DFT results

tetragonal Pt2FeHf (space group I4/mmm) / DFT (r2SCAN) / volume per atom 15.6 Å^3/atom
rhombohedral AgTlF4 (space group R-3m) / DFT (r2SCAN) / formation enthalpy -1.74 eV/atom
orthorhombic BiSr2GeSe5 (space group Cmc21) / r2SCAN+rVV10 / mean net atomic charge of Sr from Bader analysis 1.54 e / mean net atomic charge of Bi from Bader analysis 1.13 e / mean net atomic charge of Ge from Bader analysis 0.78 e / mean net atomic charge of Se from Bader analysis -1.00 e
CrFe4Pd (space group F-43m) / DFT (r2SCAN) / net magnetization 2.54 μB/atom
HfGeO4 (space group I41/a) / r2SCAN, Reuss's bound at 300 K / Reuss bulk modulus K_R at room temperature (r2SCAN) 227.1 GPa [measured: bulk modulus = 242 GPa (high-pressure angle-dispersive powder X-ray diffraction)]
Bi3ScO6 (space group R-3), (10-10) surface, ending in Bi over Bi, O (out of 3 O), O, 2 O (out of 3 O) and BiO, from the bulk band edges / DFT (r2SCAN) / VBM depth below vacuum 4.90 eV
cubic SnCuNiMg (space group F-43m) / PET-OMat-S (machine-learned potential) / lowest optical-branch frequency at the BZ center (negative for an imaginary mode) 102.2 1/cm
YGaSi (space group Imma) / DFT (r2SCAN) / density of states at the Fermi level 0.22 per eV per atom
orthorhombic NiSeO4(1 1 2) surface (space group Cmcm) / r2SCAN+U / VBM depth below vacuum 8.04 eV
Y2SeS (space group R-3m) / DFT (r2SCAN) / shear modulus 43.4 GPa / Young's modulus (Y) 112 GPa / Poisson's ratio ν 0.29 / ρ_calc 5.31 g/cm3 / bulk modulus under hydrostatic loading 88.3 GPa / universal elastic anisotropy index 2.4
orthorhombic Ag3AsSe4 (space group Pmn21) / r2SCAN+rVV10 / As–Se nearest-neighbor distance 2.35 Å / Ag–Se nearest-neighbor distance 2.59 Å
GdPdGe (space group P-62m) / DFT (r2SCAN) / B_0 108 GPa
tetragonal SrTeO4 (space group I41/a) / DFT (r2SCAN) / V_zz(O) 15.4 ×10²¹ V/m² / η_Q(O) 0.06 / magnitude of the O quadrupole coupling constant 9.56 MHz / highest zero-field quadrupole resonance frequency of the O nuclei 2.87 MHz
monoclinic V2Sn2TiS6 (space group C2/m) / DFT (r2SCAN) / density of states at the Fermi level 0.26 per eV per atom
monoclinic HfO2 (space group P21/c), (Al_Hf–Ca_Hf) defect complex / hybrid DFT (HSE06) (remark: the host may rearrange around Al_Hf–Ca_Hf(0); shallow levels aren't counted) / max. stable charge state 0 e
YH2Br (space group P-3m1), at 300 K / r2SCAN+rVV10 / median phonon group velocity (heat-carrying modes, minimum-κ direction) 2.3 km/s / median phonon lifetime (heat-carrying modes, minimum-κ direction) 83 ps
monoclinic C15H7NO3 (space group P21) / r2SCAN+rVV10 / energy above hull (E_hull) 224 meV atom⁻¹ / E_coh per atom 5.77 eV/atom / ρ_calc 1.67 g/cm3
tetragonal ordered In0.5Al0.5N (space group I-42d), Mg_In, chemical potential limit: equilibrium with host decomposition phases / r2SCAN with HSE06 band edges (remark: further charges may be stable) / energy of formation for net charge +1 with the electron chemical potential at the VBM 2.40 eV / energy of formation for net charge 0 with the electron chemical potential at the VBM 1.77 eV / energy of formation for net charge -1 with the electron chemical potential at the VBM 2.36 eV
orthorhombic TiTa4C5(0 1 0) surface (space group Immm), 8.8-Å-thick slab / DFT (r2SCAN) / nearest-neighbor distance averaged over all atoms 2.131 Å / film thickness measured between the outermost atomic centers 6.778 Å / separation of the closest pair of atoms 2.039 Å
InAl3N3Sb (space group Pm) / optB88-vdW / DOS near E_F (about ±0.2 eV) 0.202 states/eV per atom
monoclinic LuSbO4 (space group P21/c) / DD-RSH-CAM / calculated VBM–CBM gap 5.83 eV
orthorhombic Ga4Pt3IrLa2 (space group C222), In_Ga (site 3 of 3), substituted fraction x = 1/12 / PET-OMat-S (machine-learned potential) / substitution energy 0.98 eV
RhSb3 (space group Im-3) / DFT (r2SCAN) / ε_1 at 633 nm 26 / Im(ε) at 633 nm 29
tetragonal NpCeS4 (space group P4/mmm) / hybrid DFT (HSE06) / calculated VBM–CBM gap 1.64 eV